Computed values

## hexagonal NiSe (P63/mmc), at 600 K
r2SCAN meta-GGA results
lattice thermal conductivity κ_L in the a direction: 2.5 W/m·K
κ_ph ∥ b: 2.5 W/m·K
c-axis lattice thermal conductivity: 2.5 W/m·K

## Na6OTe2 (No. 164)
HSE06 hybrid DFT results
calculated minimum direct band gap: 2.402 eV

## Mo4NbTa (No. 164)
r2SCAN meta-GGA results
average volume per atom: 16 A^3/atom

## SnCu5Th (No. 62)
r2SCAN meta-GGA results
unscreened plasma frequency: 2.11 eV
RMS Fermi velocity: 3.04 ×10⁵ m/s
λ × ρ_0: 36.6 ×10⁻¹⁶ Ω m²
smallest intraband plasma frequency: 1.55 eV
plasma frequency along the direction where it is highest: 2.41 eV
product of resistivity and electron mean free path along the most favourable axis: 29.8 ×10⁻¹⁶ Ω m²

## rhombohedral Al4C3, -1% uniaxial strain along [1-100]
GGA-PBEsol results
E_strained − E_unstrained: 1.068 meV per atom
longitudinal stress in uniaxial tension (+) or compression (−): -2.857 GPa

## Ba2AuAs (Fm-3m)
GGA-PBEsol results
ΔH_f: -0.9 eV per atom

## Pmc21 AlInN2(110) [wurtzite (10-10)] grown on Pnnm CaCl2(100)
r²SCAN+rVV10 results
work of separation (WoS): 0.832 J/m^2
shortest film–substrate distance: 2.23 Å
interface dipole: -1.31 eV

## Al2CuIr2CrV2 (No. 115)
r2SCAN meta-GGA results
remark: metallic, and in good metals electrons carry most of the heat
K/μ: 1.95
longitudinal wave speed c_L: 5.71 km/s
shear-wave speed c_s: 3.15 km/s
average sound velocity: 3.51 km/s
θ_D: 441 K
minimum lattice thermal conductivity: 1.2 W/m·K

## PtIrWNb (No. 47)
r2SCAN meta-GGA results
η of the EFG at Nb: 0.98
abs(C_Q) for Nb: 15.1 MHz
position of the highest-frequency peak in the niobium NQR spectrum: 2.30 MHz

## SrGa2As2O7 (R32), interstitial H
HSE06 hybrid DFT results
remark: The perfect crystal gains by a distortion that a defect or a carrier set off in another calculation, so it is probably unstable at 0 K, and these numbers are for the undistorted form
(-/+) transition level above the valence band: 3.49 eV
(-/+) transition level below the conduction band: 1.89 eV

## AuNiSr2P2 (No. 187)
PET-OMat-S (machine-learned potential) results
G_VRH: 34.63 GPa
E_Hill: 89.13 GPa
elastic stiffness c11: 136.2 GPa
elastic stiffness c12: 59.03 GPa
elastic stiffness c13: 44.20 GPa
elastic stiffness c33: 83.88 GPa

## NH4CaBr3 (No. 4)
r²SCAN+rVV10 shifted to the HSE06 gap results
long-wavelength refractive index: 1.75
ε_∞: 3.07
RI at 589 nm: 1.78
long-wavelength refractive-index anisotropy: 0.022
birefringence value (Δn) at λ = 589 nm: 0.024
Abbe's number: 36

## AlTaNb (No. 74)
vdW-DF-cx results
average volume per atom: 17 A^3/atom

## TiYLa (No. 129)
r2SCAN meta-GGA results
net magnetization: 0.2 Bohr magnetons per atom

## TiTaNbHfC4 (No. 2)
r2SCAN meta-GGA results
first-shell Hf bond distance (max.): 2.280 Å

## Sr2RhGa2 (C2/m)
r2SCAN meta-GGA results
optical reflectivity R at 450 nm: 52 %
optical reflectivity R at 550 nm: 56 %
optical reflectivity R at 633 nm: 58 %
optical reflectivity R at 650 nm: 58 %

## SnCo2BaN2 (No. 2)
r2SCAN meta-GGA results
remark: the magnetic order is undecided
maximum local magnetic moment: 2.02 Bohr magnetons
saturation magnetization: 0.34 T
absolute value of the spin polarization at E_F: 30 %

## C14H12Cl2N2O (P-1)
r²SCAN+rVV10 results
second-order elastic constant C11: 15.4 GPa
second-order elastic constant C12: 10.1 GPa
second-order elastic constant C13: 6.7 GPa
second-order elastic constant C22: 22.0 GPa
second-order elastic constant C23: 12.6 GPa
second-order elastic constant C33: 28.1 GPa

## IrBaKH6 (No. 216)
r2SCAN meta-GGA results
V_zz at the K nucleus: 0.00 ×10²¹ V/m²
V_zz at the Ba nucleus: 0.00 ×10²¹ V/m²
V_zz at the Ir nucleus: 0.00 ×10²¹ V/m²
V_zz at the H nucleus: 1.17 ×10²¹ V/m²
η of the EFG at H: 0.09
abs(C_Q) for H: 0.081 MHz

## ScAgTe2 (P-421m), (001) surface, 13.7 Å film
GGA-PBEsol results
E_vac − E_CBM: 4.2 eV

## P21/c La2Si2O7(001) on R-3 CrCl3(0001)
r²SCAN+rVV10 results
work of separation (WoS): 0.246 J/m^2
shortest film–substrate distance: 3.03 Å
interface dipole: 0.231 eV

## RbNbAs2O8 (No. 12)
r2SCAN meta-GGA results
K/μ: 1.63
longitudinal wave speed c_L: 3.74 km/s
shear-wave speed c_s: 2.17 km/s
average sound velocity: 2.41 km/s
θ_D: 280 K
minimum lattice thermal conductivity: 0.68 W/m·K

## Pt2YMg, film with its surfaces parallel to the (110) planes, about 7 Å thick, with In for the outermost Mg
optB86b-vdW results
calculated E_g: 0.0 eV

## Sr2AlIrO6 (Fm-3m)
r2SCAN meta-GGA results
N(E_F) including spin-orbit coupling: 0.31 per eV per atom

## Sr3Ga2O6 (R-3)
r2SCAN meta-GGA results
ΔH_f: -2.6 eV per atom

## AgBiS2 (R-3m), (01-12) surface, ending in half a plane of S over AgBi, from the bulk band edges
r2SCAN meta-GGA results
E_vac − E_CBM: 4.5 eV

## beta-Ag2Te (P21/c), holes
r²SCAN with spin–orbit coupling results
remark: The undoped crystal's own electrons and holes change the coefficient by 10 μV/K or more up to 10²⁰ per cm³ at 300 K, up to 10²⁰ at 600 K and up to 10²⁰ at 900 K, and the second set's often at heavier doping and lower temperature too. Those values hang on the overlap, and on giving electrons and holes the same relaxation time. r2SCAN can close a real gap. HSE06 gives these bands a gap of 0.03 eV
peak thermoelectric power factor per relaxation time at 300 K: 20 ×10¹⁰ W/(m K² s)
peak thermoelectric power factor per relaxation time at 600 K: 47 ×10¹⁰ W/(m K² s)
peak thermoelectric power factor per relaxation time at 900 K: 65 ×10¹⁰ W/(m K² s)

## wurtzite BeO (No. 186), -2.25% uniaxial strain along [0001], other dimensions held
LDA (VWN) results
calculated minimum direct band gap: 7.739 eV
measured: unstrained BeO (wurtzite, P63mc): band gap 10.6 eV

## Mo2TaSi2C5 (No. 156)
GGA-PBEsol results
density of states within about 0.4 eV of the Fermi energy: 0.496 states/eV per atom

## Mn3V2Ge (No. 71)
r2SCAN meta-GGA results
shear modulus G: 74 GPa
Young's modulus: 181 GPa

## PtBr2I2 (Cmmm)
HSEsol results
calculated E_g: 0.9 eV

## In2NP (No. 156), Sn_P center (site 3 of 4), 25% Sn
SOGGA results
remark: doubtful
net spin magnetic moment per cell: 0.166 Bohr magnetons
largest local magnetic moment (spin contribution): 0.054 Bohr magnetons